Comparing methods with experiment: formation energy

### YSn3 (Pm-3m)
| source | value | notes |
|---|---|---|
| DFT-LDA | -0.525 eV/atom | calculated |
| optB86b-vdW | -0.509 eV/atom | calculated |
| PET-MAD-S 1.6 (machine-learned potential) | -0.403 eV/atom | calculated |
| experiment | -209.2 kJ/mol, or -0.5421 eV/atom | formation enthalpy, calorimetry |

### CaV2O6 (C2/m)
| source | value | notes |
|---|---|---|
| GGA-PBEsol | -2.662 eV/atom | calculated |
| GGA-PBE | -2.641 eV/atom | calculated |
| DFT-LDA | -2.882 eV/atom | calculated |
| experiment | -2329.3 kJ/mol, or -2.6824 eV/atom | formation enthalpy, single crystal, 298 K |
| experiment | -2329 kJ/mol, or -2.682 eV/atom | formation enthalpy, 298 K, Kubaschewski's thermochemical tables |
| experiment | -2330 kJ/mol, or -2.683 eV/atom | formation enthalpy, 298 K |

### C15 ErPt2
| source | value | notes |
|---|---|---|
| GGA-PBEsol | -1.124 eV/atom | calculated |
| GGA-PBE | -1.104 eV/atom | calculated |
| SCAN | -1.33 eV/atom | calculated |
| experiment | -323.3 kJ/mol, or -1.117 eV/atom | formation enthalpy, powder, direct synthesis calorimetry |

### NH4VO3 (Pbcm)
| source | value | notes |
|---|---|---|
| r²SCAN+rVV10 | -1.389 eV/atom | calculated |
| experiment | -1051 kJ/mol, or -1.21 eV/atom | formation enthalpy, rhombic, 298 K |